| compound | space group | case | observed | functional | remark | room-temperature resistivity [micro-ohm cm] |
|---|---|---|---|---|---|---|
| γ-TiAl | P4/mmm | - | TiAl (phase not stated): resistivity 48.5 μΩ cm (fused sample) | DFT-PBEsol | - | 19.8 |
| Zr₂CB | P3̄m1 | on the lattice of Zr2CN | - | DFT-r2SCAN | - | 24.6 |
| HfC | Fm-3m | on the lattice of NbC | unstrained HfC (cubic (A1), Fm-3m): resistivity 37 μΩ cm | DFT-r2SCAN | - | 9.4 |
| Pd | - | at 15 GPa | Pd (Fm-3m) at ambient pressure: resistivity 10.7 μΩ cm (291 K, conductivity) | DFT-PBEsol | - | 6.4 |
| AuCd-type PtMo | - | +2.25% biaxial strain in the (010) plane, other dimensions held | - | DFT-PBEsol | - | 24.1 |
| B2 CuPd | - | +2.4% biaxial strain in the (001) plane | unstrained CuPd (Pm-3m): resistivity 5.48 μΩ cm (polycrystal, 295 K, resistometry) | DFT-PBEsol | - | 4.8 |
| Al | P-3m1 | - | Al (Fm-3m): resistivity 2.8 μΩ cm (bulk) | DFT-PBEsol | - | 3.2 |
| W₂GeSi | P6̄m2 | - | - | DFT-PBEsol | - | 14.1 |
| SrMg2Si2 | I4/mmm | - | - | DFT-r2SCAN | - | 43.6 |
| Mo | Im-3m | - | resistivity 5.2 μΩ cm (bcc, 273 K) | DFT-r2SCAN | - | 5.4 |
| Nb₂CN | P6̄m2 | - | - | DFT-PBEsol | - | 32.6 |
| WNb | Pm3̄m | - | - | DFT-PBEsol | - | 4.0 |
| C54 TiSi₂ | Fddd | - | resistivity 15 μΩ cm (bulk) | DFT-PBEsol | - | 10.9 |
| VNaB₄ | P6/mmm | - | - | DFT-r2SCAN | - | 16.2 |
| Co₆MoTi | P6̄m2 | - | - | DFT-PBEsol | - | 13.4 |
| Sr2Ga2I | P63/mmc | - | - | DFT-PBEsol | - | 95.2 |
| Ga₂Th | I4₁/amd | - | - | DFT-r2SCAN | - | 32.3 |
| A15 SnZr₃ | - | - | - | DFT-PBEsol | doubtful | 88.4 |
| Lu₄PNCl₄ | P3̄m1 | - | - | DFT-r2SCAN | - | 48.4 |
| Al₄CuLaGe₂ | R3̄m | - | - | DFT-PBEsol | - | 17.5 |
| Ru₂LaP₂ | I4/mmm | - | resistivity 110 μΩ cm (in the basal plane, 300 K, as recorded in the Material Properties Open Database) | DFT-r2SCAN | - | 44.0 |
| ZrHf₃N₄ | Pm3̄m | on the lattice of Hf3TiN4 | - | DFT-PBEsol | - | 8.9 |
| TiInS₂ | R3̄m | - | - | DFT-PBEsol | - | 41.5 |
| AgScH | P4/nmm | - | - | DFT-r2SCAN | - | 14.2 |